{"compound": "cubic ZrZnF₆", "method": "r2SCAN meta-GGA", "modulus of rigidity (G) [GPa]": 33, "modulus of elasticity [GPa]": 89}
{"compound": "cadmoselite (CdSe)", "system": "+3% uniaxial strain along [0001]", "method": "bond-order (force field)", "lowest optical phonon frequency at Γ (imaginary shown as negative) [cm⁻¹]": 56.07}
{"compound": "NaGe₂N₃", "space_group": "Cmc2₁, #36", "method": "r2SCAN meta-GGA", "density ρ [g/cm^3]": 4.73, "energy above the convex hull of competing phases [meV/atom]": 135, "E_coh [eV/atom]": 4.07}
{"compound": "Ga₃Ni₃Ge₄", "space_group": "Im3̄m, #229", "system": "compare: mixture", "method": "BEEF-vdW against the same mixture", "BEEF-vdW decomposition energy ΔE_d (compound minus competing-phase mixture) [meV/atom]": 80}
{"compound": "KAuS2", "space_group": "C2/m", "method": "r2SCAN+rVV10", "density ρ [g/cm^3]": 4.60, "energy above the convex hull of competing phases [meV/atom]": 62, "E_coh [eV/atom]": 3.35}
{"compound": "α-cristobalite GeO2", "space_group": "P41212", "method": "HSE06 hybrid DFT", "calculated energy band gap [eV]": 5.45, "observed": "GeO2 (rutile, P42/mnm): band gap 4.68 eV"}
{"compound": "Ta₂U₂Bi₂O₁₃", "space_group": "P1, #1", "method": "r2SCAN meta-GGA", "volume per atom [A^3/atom]": 12.5}
{"compound": "GaCuBr₂Cl₂", "space_group": "C2, #5", "method": "the Bethe-Salpeter equation (on r2SCAN's bands)", "lowest singlet exciton binding energy from the Bethe–Salpeter equation [eV]": 0.624, "splitting between the lowest singlet and the lowest bright exciton [meV]": 0.000, "total oscillator strength of the first bright excitonic transition [per nm³]": 0.16, "singlet–triplet exchange splitting of the lowest exciton [meV]": 94.8}
{"compound": "Hf₄SiGe₃S₄", "space_group": "I4̄2m, #121", "method": "DFT (PBEsol)", "transverse elastic wave velocity in the polycrystal [km s⁻¹]": 3.226, "Debye temperature derived from elastic moduli [K]": 416.4}
{"compound": "B2 ZnY", "space_group": "Pm3̄m, #221", "method": "MACE-MPA-0 (machine-learned potential)", "volume per atom [A^3/atom]": 22.9, "observed": "volume 22.90 Å³/atom (diffraction)"}
{"compound": "CrTlNaCl₄", "space_group": "Pmmm, #47", "method": "r2SCAN meta-GGA", "magnetic moment per atom [μB per atom]": 0.00}
{"compound": "Al₃Fe₈V₅", "space_group": "Pm3̄m, #221", "system": "double counting: fixed, kelvin: 600", "method": "PBEsol+DMFT at 600 K with a fixed double counting, paramagnetic", "E_g (DMFT, paramagnetic) [eV]": 0.0, "mass renormalisation factor within DMFT": 1.6, "Sommerfeld coefficient γ per formula unit from DMFT [mJ/(mol K²)]": 57.6, "largest long-lived local moment of the paramagnet along a single axis from dynamical mean-field theory [Bohr magnetons]": 0.4, "highest DMFT-calculated instantaneous local moment along the quantization axis [Bohr magnetons]": 1.83}
{"compound": "NbInHg₂F₆", "space_group": "P3, #143", "method": "r2SCAN+rVV10", "magnetic moment per atom [μB per atom]": 0.00}
{"compound": "AlTh₂", "space_group": "I4/mcm, #140", "method": "r2SCAN meta-GGA", "density ρ [g/cm^3]": 9.63, "energy above the convex hull of competing phases [meV/atom]": -6, "E_coh [eV/atom]": 5.41, "density of states at the Fermi energy [per eV per atom]": 0.97, "observed": "density 9.604 g/cm³ (X-ray density)"}
{"compound": "SiNH₅I₂", "space_group": "Pmn2₁, #31", "method": "PBE+D3", "volume per atom [A^3/atom]": 19.4}
{"compound": "ordered Mg₀.₅Zn₀.₅O", "space_group": "R3̄m, #166", "system": "-0.75% biaxial strain in the (11-20) plane", "method": "PET-OMAD-S (machine-learned potential)", "E_strain [meV/atom]": 1.252, "average in-plane stress (tensile positive) [GPa]": -2.765}
{"compound": "YSi₂", "space_group": "R3̄m, #166", "system": "on the lattice of CaSi2", "method": "r2SCAN meta-GGA", "remark": "doubtful", "ab-plane unscreened plasma frequency [eV]": 4.669}
{"compound": "FeGd₂Te₄", "space_group": "Fd3̄m, #227", "method": "r2SCAN meta-GGA", "ΔE_f [eV/atom]": -1.12}
{"compound": "Au2Sn", "space_group": "Pnma", "method": "r2SCAN meta-GGA", "density ρ [g/cm^3]": 13.63, "energy above the convex hull of competing phases [meV/atom]": 52, "E_coh [eV/atom]": 3.40, "density of states at the Fermi energy [per eV per atom]": 0.32}
{"compound": "NbAlRa₂O₆", "space_group": "Fm3̄m, #225", "method": "r2SCAN meta-GGA", "volume per atom [A^3/atom]": 13.3}
{"compound": "K2CuNbS4", "space_group": "C2", "method": "r2SCAN meta-GGA", "density ρ [g/cm^3]": 2.85, "energy above the convex hull of competing phases [meV/atom]": -3, "E_coh [eV/atom]": 4.22}
{"compound": "Mn₃O₄", "space_group": "I4̄2m, #121", "method": "r2SCAN+U", "density ρ [g/cm^3]": 4.08, "observed": "Mn3O4 (I41/amd): density 4.82 g/cm³"}
{"compound": "antifluorite Li2S", "space_group": "Fm-3m", "method": "DFT (PBEsol)", "incompressibility [GPa]": 42, "observed": "bulk modulus 52 GPa"}
{"compound": "rock-salt NiH", "method": "DFT (PBEsol)", "incompressibility [GPa]": 226, "observed": "bulk modulus 191 GPa (gamma2, fcc metal lattice with octahedral H (rocksalt), powder, 300 K, x-ray diffraction equation of state)"}